tetragonal EuVO4 (I41/amd): calculated and measured properties

### Lattice constant a
| source | value | notes |
|---|---|---|
| DFT (LDA) | 7.145 Å | calculated |
| r²SCANh | 7.227 Å | calculated |
| optB86b-vdW | 7.271 Å | calculated |
| vdW-DF2 | 7.423 Å | calculated |
| DFT-PBEsol | 7.235 Å | calculated |
| r²SCAN+D4 | 7.226 Å | calculated |
| rVV10 | 7.317 Å | calculated |
| DFT-PBE | 7.339 Å | calculated |
| B3LYP | 7.302 Å | calculated |
| BLYP | 7.411 Å | calculated |
| DFT-r2SCAN | 7.25 Å | calculated |
| rev-vdW-DF2 | 7.28 Å | calculated |
| DFT-HSE06 | 7.244 Å | calculated |
| PBE0 | 7.243 Å | calculated |
| experiment | 7.237 Å | zircon |
| experiment | 7.21 Å | powder XRD |

### Bulk modulus
| source | value | notes |
|---|---|---|
| DFT-r2SCAN | 124 GPa | calculated |
| experiment | 119 GPa | powder, high-pressure X-ray diffraction in methanol-ethanol-water |

### Static dielectric constant
| source | value | notes |
|---|---|---|
| r²SCAN and HSE06 | 15.1 | calculated |
| experiment | 11.6 | polycrystal, microwave dielectric measurement |

### Lattice constant c
| source | value | notes |
|---|---|---|
| r²SCAN+rVV10 | 6.349 Å | calculated |
| AM05 | 6.334 Å | calculated |
| BEEF-vdW | 6.493 Å | calculated |
| B3LYP | 6.402 Å | calculated |
| r²SCAN+D4 | 6.352 Å | calculated |
| DFT (LDA) | 6.261 Å | calculated |
| DFT-HSE06 | 6.34 Å | calculated |
| DFT-PBEsol | 6.324 Å | calculated |
| PBE+U | 6.423 Å | calculated |
| DFT-r2SCAN | 6.36 Å | calculated |
| optB88-vdW | 6.418 Å | calculated |
| r²SCAN0 | 6.331 Å | calculated |
| DFT-PBE | 6.412 Å | calculated |
| PBE0 | 6.34 Å | calculated |
| experiment | 6.365 Å | tetragonal zircon-type, 300 K, powder XRD |

### Highest zone-center phonon (calculated without LO-TO splitting)
| source | value | notes |
|---|---|---|
| DFT-r2SCAN | 894 cm⁻¹ | calculated |
| experiment | 877.8 cm⁻¹ | 77 K, Raman scattering |
| experiment | 871 cm⁻¹ | Raman |
| experiment | 878 cm⁻¹ | at 77 K, by Raman scattering, on a single crystal |